{"compound": "CaF2", "space_group": "Fm-3m", "system": "-1% biaxial strain in the (111) plane", "method": "PBE+D3", "computed minimum direct band gap [eV]": 7.474, "measured": "unstrained CaF2 (fluorite, Fm-3m): smallest direct gap = 11.7 eV (single crystal, Γ15-Γ1 interband transition, above exciton peak, reflection spectra)"}
{"compound": "Mg3Y2As4 (magnesium yttrium arsenide)", "space_group": "P-43m", "method": "mBJ", "computed minimum direct band gap [eV]": 2.178}
{"compound": "InI (indium iodide)", "space_group": "Cmcm", "system": "at 1 GPa", "method": "PBE0", "computed minimum direct band gap [eV]": 1.859}
{"compound": "high quartz (SiO2)", "system": "at 10 GPa", "method": "HSE06", "computed minimum direct band gap [eV]": 7.610, "measured": "SiO2 (P42/mnm) at ambient pressure: optical gap = 8.75 eV (single crystal, 290 K, optical absorption threshold)"}
{"compound": "spinel Si3N4", "method": "PBE", "computed minimum direct band gap [eV]": 3.374, "measured": "band gap = 4.8 eV (c (cubic))"}
{"compound": "Pb2CaI6 (lead calcium iodide)", "space_group": "P3m1", "system": "-0.75% (0001) biaxial strain", "method": "HSE06@PBE", "computed minimum direct band gap [eV]": 2.998}
{"compound": "hexagonal La2O2S", "space_group": "P-3m1", "method": "HSE06@PBE", "computed minimum direct band gap [eV]": 4.797}
{"compound": "InAlN2 (indium aluminum nitride)", "space_group": "R3m", "system": "-0.8% (0001) biaxial strain", "method": "PBEsol", "computed minimum direct band gap [eV]": 0.789, "measured": "Al0.5In0.5N (alloy, wurtzite, P63mc): optical gap = 2.56 eV (film, sputtered on sapphire, degenerate n-type 10^20-10^21 cm-3, Burstein-Moss shifted)"}
{"compound": "KGaSe2 (potassium gallium selenide)", "space_group": "I-42d", "method": "HSEsol", "computed minimum direct band gap [eV]": 2.648}
{"compound": "AlH3 (aluminum hydride)", "space_group": "R-3c", "system": "at 1.5 GPa", "method": "HSE06@PBE", "computed minimum direct band gap [eV]": 3.999, "measured": "AlH3 (R-3c) at ambient pressure: optical gap = 3.72 eV (powder, UV-vis diffuse reflectance absorption edge)"}
{"compound": "BN(110) slab", "space_group": "F-43m", "system": "9.0 Å thick layer", "method": "PBE0@PBE", "computed minimum direct band gap [eV]": 4.942, "measured": "BN (hexagonal (h-BN), P63/mmc): smallest direct gap = 6.4 eV (film, 300 K, photocurrent spectroscopy)"}
{"compound": "anatase TiO2", "space_group": "I41/amd", "method": "r2SCAN+rVV10", "computed minimum direct band gap [eV]": 2.883, "measured": "smallest direct gap = 3.5 eV (anatase)"}